## W2LaC2 (space group I4/mmm)
r2SCAN results
volume: 18 Å^3/atom

## TiHfPb2O6 (space group P4mm), at 10 GPa
SevenNet-0 (machine-learned potential) results
volume: 13 Å^3/atom

## La3Pd3Bi4 (space group I-43d)
r2SCAN results
volume: 27 Å^3/atom

## TiAlNaO4 (space group P-6)
r2SCAN results
volume: 10 Å^3/atom

## ScLu2RbO5 (space group P-6m2)
r2SCAN+rVV10 results
volume: 14 Å^3/atom

## osmium (space group P63/mmc), at 4.5 GPa
PBEsol results
volume: 14 Å^3/atom
experiment: Os (P63/mmc) at ambient pressure: volume = 13.99 Å³/atom (diffraction)

## Mo2TaTi (space group P4mm)
r2SCAN results
volume: 16 Å^3/atom

## NbTaCN (space group R3m)
r2SCAN results
volume: 11 Å^3/atom

## ordered KI0.75Cl0.25 (space group Pm-3m)
PBEsol results
volume: 41 Å^3/atom

## TaNBr (space group Cmmm), at 8 GPa
SevenNet-0 (machine-learned potential) results
volume: 16 Å^3/atom

## Fe4NaAs4 (space group P4mm)
r2SCAN results
volume: 21 Å^3/atom

## TiVCP (space group P-3m1)
r2SCAN results
volume: 12 Å^3/atom

## Os2MgLiO8 (space group Cmmm)
r2SCAN results
volume: 11 Å^3/atom

## LaYNb2O8 (space group C2)
PBE results
volume: 13 Å^3/atom

## InPdMgLi (space group F-43m)
r2SCAN results
volume: 17 Å^3/atom

## Sn2AuSc2Li (space group P-4m2)
r2SCAN+rVV10 results
volume: 22 Å^3/atom

## Yb2Ba3O5Br (space group P4/mmm)
r2SCAN+rVV10 results
volume: 21 Å^3/atom

## antimonyl iodide (space group Cmce)
vdW-DF3-opt2 results
volume: 24 Å^3/atom

## TiFeSr2O6 (space group Fm-3m)
r2SCAN+U results
volume: 12 Å^3/atom

## monoclinic BiBa2SbO6
r2SCAN results
volume: 16 Å^3/atom
experiment: volume = 15.54 Å³/atom (diffraction)

## Sn2CaAs2 (space group R-3m)
r2SCAN+rVV10 results
volume: 26 Å^3/atom

## PdRuBaSb2 (space group I-4m2), nonmagnetic calculation
r2SCAN+rVV10 results
volume: 25 Å^3/atom

## Sn2Hf5Te4S8 (space group C2/m)
r2SCAN+rVV10 results
volume: 27 Å^3/atom

## fluorite-type Ga2Pt, at 4 GPa
PET-OMat-S (machine-learned potential) results
volume: 17 Å^3/atom
experiment: Ga2Pt (Fm-3m) at ambient pressure: volume = 17.21 Å³/atom (diffraction)